Computed values

zinc-blende ScN [F-43m] / GGA-PBEsol / static dielectric constant ε$_0$: 13.2 [experiment: ScN (Fm-3m): static permittivity = 29.5 (film, spectroscopic ellipsometry)]
AuAlS$_2$ [R$\bar{3}$m] / GGA-PBEsol / static dielectric constant ε$_0$: 10.7
orthorhombic ZnGeN$_2$ [Pna2$_1$] / GGA-PBEsol / static dielectric constant ε$_0$: 10.6
In2O3 [Pbcn], +1.5% uniaxial strain along [010], other dimensions held / r²SCAN+D4 / static dielectric constant ε$_0$: 13.8
Cu$_2$MnGeS$_4$ [I$\bar{4}$2m] / r²SCAN and HSE06 / static dielectric constant ε$_0$: 8.7
Ba$_5$B$_4$TeO$_{14}$ [P4/mnc] / r²SCAN / static dielectric constant ε$_0$: 13.1
SbP$_3$ [R3] / r²SCAN+D4 (remark: doubtful) / static dielectric constant ε$_0$: 20.7
PO$_2$F [P2$_1$2$_1$2$_1$] / r²SCAN and r²SCAN+rVV10 / static dielectric constant ε$_0$: 4.5
LiAg3I4 [I-42m], +2% biaxial strain in the (001) plane / r²SCAN / static dielectric constant ε$_0$: 6.1
La$_2$Sc$_2$TeSe$_5$ [Amm2] / r²SCAN+D4 / static dielectric constant ε$_0$: 22.8
DyWO$_4$Br [P$\bar{1}$] / r²SCAN / static dielectric constant ε$_0$: 9.5
rock-salt TmN / r²SCAN / static dielectric constant ε$_0$: 76.4
KHI2 [I4/mcm], +1.5% biaxial strain in the (001) plane / r²SCAN / static dielectric constant ε$_0$: 10.5
MnPO$_3$F·2H$_2$O [P$\bar{1}$] / r²SCAN+U+rVV10 and HSE06 / static dielectric constant ε$_0$: 6.0
Mg$_2$GaSbO$_6$ [R3] / r²SCAN / static dielectric constant ε$_0$: 11.4
Cu$_2$ZrSeS$_2$ [C2/m] / r²SCAN / static dielectric constant ε$_0$: 14.6
Li$_3$GaSiO$_5$ [Pna2$_1$] / r²SCAN / static dielectric constant ε$_0$: 6.2
K$_2$Pd$_3$Se$_4$ [Fddd] / r²SCAN and r²SCAN+rVV10 / static dielectric constant ε$_0$: 11.4
α-SrGeO$_3$ / r²SCAN / static dielectric constant ε$_0$: 8.0 [experiment: SrGeO3 (perovskite, Pm-3m): static permittivity = 100 (approximate, powder compact, capacitance at 100 kHz, decompressed high-pressure phase, far-IR reflectivity and capacitance)]
SrZn$_2$F$_6$ [P$\bar{3}$1m], under uniaxial strain of -2% in the [1$\bar{1}$00] direction / GGA-PBEsol / static dielectric constant ε$_0$: 7.9
Al$_3$As$_2$Sb [P3m1] / GGA-PBEsol (remark: doubtful) / static dielectric constant ε$_0$: 12.5
K$_2$Mo$_3$O$_{10}$ [C2/c] / GGA-PBEsol / static dielectric constant ε$_0$: 9.7 [experiment: static permittivity = 5.6 (ceramic, microwave frequency, sintered at 520 °C)]
Ba$_2$Ca$_2$Bi$_2$Se [I4/mmm] / r²SCAN and r²SCAN+rVV10 / static dielectric constant ε$_0$: 32.5
MgH$_4$O$_2$Cl$_2$ [C2/m] / r²SCAN / static dielectric constant ε$_0$: 5.7
NaBrF$_2$ [R$\bar{3}$m] / GGA-PBEsol / static dielectric constant ε$_0$: 6.2
KScO$_2$ [R$\bar{3}$m] / r²SCAN / static dielectric constant ε$_0$: 15.5
MgZnNiTi$_3$O$_9$ [P3] / r²SCAN+U and HSE06 / static dielectric constant ε$_0$: 19.1
PtIn$_6$Ge$_2$O$_9$ [Fm$\bar{3}$m] / r²SCAN / static dielectric constant ε$_0$: 18.4
α-Zn$_2$V$_2$O$_7$ [C2/c], (001)-plane biaxial strain: +2% / r²SCAN / static dielectric constant ε$_0$: 9.7 [experiment: unstrained Zn2V2O7 (C2/c): static permittivity = 9.67 (polycrystal, microwave dielectric measurement)]
SrTiGe2O7 [C2] / r²SCAN / static dielectric constant ε$_0$: 16.7
Ba$_2$ZrMoO$_6$ [I4/mmm] / r²SCAN+U and HSE06 / static dielectric constant ε$_0$: 32.8
La(SeO4)F [C2/m] / r²SCAN / static dielectric constant ε$_0$: 8.0